Be3P2Se2 [I41/amd], (101) surface / r2SCAN+rVV10 / vacuum work function 5.37 eV
Cs<sub>2</sub>AgLuCl<sub>6</sub> [Fm-3m, #225] / DD-RSH-CAM with spin-orbit coupling / calculated DD-RSH-CAM minimum direct gap minus fundamental gap 0.69 eV
Sc2ZrTiP4 [P2/m] / DFT (r2SCAN) / color coordinate L* 69 / a* -2 / yellowness (b*) 0.00 / C*<sub>ab</sub> 2
BaAcAgS3 [Cmcm] / r2SCAN+rVV10 / DOS effective mass m<sub>d</sub>* of the conduction band 0.76 mₑ / CB effective density of states at room temperature 1.6e+19 cm^-3 / gap to the next-higher conduction band 0.40 eV / effective mass (holes) 1.5 mₑ / hole density-of-states effective mass 2.1 mₑ / N<sub>V</sub> (300 K) 7.6e+19 cm^-3
Hf2TiAlN [P4/mmm] / DFT (r2SCAN) / R at λ = 450 nm 51 % / R at λ = 550 nm 49 % / R at λ = 633 nm 45 % / R at λ = 650 nm 45 %
amorphous SiO<sub>2</sub>/largely crystalline HfO<sub>2</sub> with a layer of Tm oxide / DFT (r2SCAN) (remark: a learned potential made the glass) / ΔV<sub>T</sub> -0.266 V / increase in stack thickness 2.540 Å / energy per cation relative to the crystalline oxide 0.171 eV
Ag3VO4 [P-43n] / DFT (r2SCAN) / energy separation between the two highest valence bands 0.40 eV
Fe3Ni3Pt2 [Pmmm] / DFT (r2SCAN) / intraband plasma frequency 5.69 eV / root-mean-square Fermi velocity 5.73 ×10⁵ m/s / product of resistivity and mean free path 11.6 ×10⁻¹⁶ Ω m² / lowest Drude plasma frequency 5.49 eV / largest principal plasma frequency 5.84 eV / product of bulk resistivity and mean free path (ρ<sub>0λ</sub>) along the optimal axis 10.1 ×10⁻¹⁶ Ω m²
Te<sub>17</sub>Se<sub>12</sub> [P1, #1] / r2SCAN+rVV10 / formation energy 0.10 eV/atom
C<sub>12</sub>H<sub>12</sub>NO<sub>2</sub>P [P2<sub>1</sub>, #4] / r2SCAN+rVV10 / 46 component of the elastic stiffness tensor in Voigt notation 0.3 GPa
TiV<sub>5</sub> [Cmmm, #65], (100) surface, 6.4-Å-thick slab / HSEsol (remark: doubtful: it includes the strain energy of another functional's geometry) / γ<sub>surf</sub> 2.65 J m⁻²
Ru2ZrIn [P4/mmm] / DFT (r2SCAN) / volume-normalized absorption cross section of a small nanosphere in water (400–700 nm) 8.0 μm²/μm³ / volume-normalized absorption cross section of a small nanosphere in water (700–1350 nm) 6.9 μm²/μm³
K<sub>2</sub>InTiI<sub>6</sub> [P1, #1] / hybrid DFT (HSE06) / calculated E<sub>g</sub>^dir 1.82 eV / calculated SOC-corrected band gap 1.71 eV
La<sub>2</sub>Ru<sub>2</sub>Ga<sub>2</sub>B [C2/m, #12] / DFT (r2SCAN) / 46 component of the elastic stiffness tensor in Voigt notation -13.2 GPa
SrAl2O4 [Pnma], at 2.5 GPa / DFT (r2SCAN) / cell volume per atom 10.0 Å^3/atom [experiment: SrAl2O4 (P21) at ambient pressure: volume = 13.71 Å³/atom (diffraction)]
SrPdCuAs2 [P4/nmm] / DFT (r2SCAN) / imaginary part of the interband dielectric function at 3 eV 8.0 / imaginary part of the interband dielectric function at 5 eV 7.5